Measured properties

In the laboratory, PW3O11 (P212121, Z = 4, diffraction) shows a unit cell volume of 817.7 Å³.

According to lab measurements, Mn2Sb (Cu2Sb type, P4/nmm, Z = 2) has a unit cell volume of 109.7 Å³.

According to lab measurements, As2O3 (arsenolite, Fd-3m, Z = 16) has a unit cell volume of 1358 Å³.

According to lab measurements, PrScGe (I4/mmm, Z = 4, 295 K, synchrotron powder diffraction) has a unit cell volume of 298 Å³.

According to lab measurements, Cs2NaVCl6 (Fm-3m, 40 atoms per cell, 296 K, diffraction) has a unit cell volume of 1109 Å³.

According to lab measurements, Co6Te3Cl2O12 (P42/mbc, 92 atoms per cell, diffraction) has a unit cell volume of 1306 Å³.

According to lab measurements, C7H7N2O3 (P-1, 38 atoms per cell, 100 K, diffraction) has a unit cell volume of 337 Å³.

In the laboratory, NdNiO3 (Pnma, 20 atoms per cell, diffraction) shows a unit cell volume of 220.6 Å³.